Calculated properties

At the hybrid DFT (HSE06) level, Mg₂AlGe₂P₅ (#20) shows a calculated band gap of 2.11 eV. At the hybrid DFT (HSE06) level, RbKBaSrCl₆ (#146) shows a calculated band gap of 6.55 eV. According to hybrid DFT (HSE06), BaMgO₄ (#5) has a calculated band gap of 4.12 eV. At the hybrid DFT (HSE06) level, LaY(BO₃)₂ (#26) shows a calculated band gap of 6.15 eV. According to r²SCAN+D4, CS2 (Pbcn) (at 6 GPa) has a calculated band gap of 1.94 eV. According to hybrid DFT (HSE06), In2Al6Sb5As3 (P3m1) has a calculated band gap of 0.34 eV. At the GW (G0W0@r²SCAN) level, inverse spinel magnesium gallate (#91) shows a calculated band gap of 5.66 eV. At the hybrid DFT (HSE06) level, Ruddlesden-Popper Ba₃Zr₂S₇ (#136) shows a calculated band gap of 1.58 eV. As measured, Ba3Zr2S7 (P42/mnm) has a band gap of 1.28 eV (single crystal, 295 K, photoluminescence peak). According to hybrid DFT (HSE06), a random mixed crystal of (Sb₀.₃₇₅Bi₀.₆₂₅)₂Se₃ (#62) has a calculated band gap of 1.47 eV. At the hybrid DFT (HSE06) level, CsHgScBr₆ (#149) shows a calculated band gap of 3.27 eV. According to hybrid DFT (HSE06), SbO(AsO₄) (#19) has a calculated band gap of 3.95 eV. At the hybrid DFT (HSE06) level, Rb₃MnF₇ (#127) shows a calculated band gap of 4.14 eV.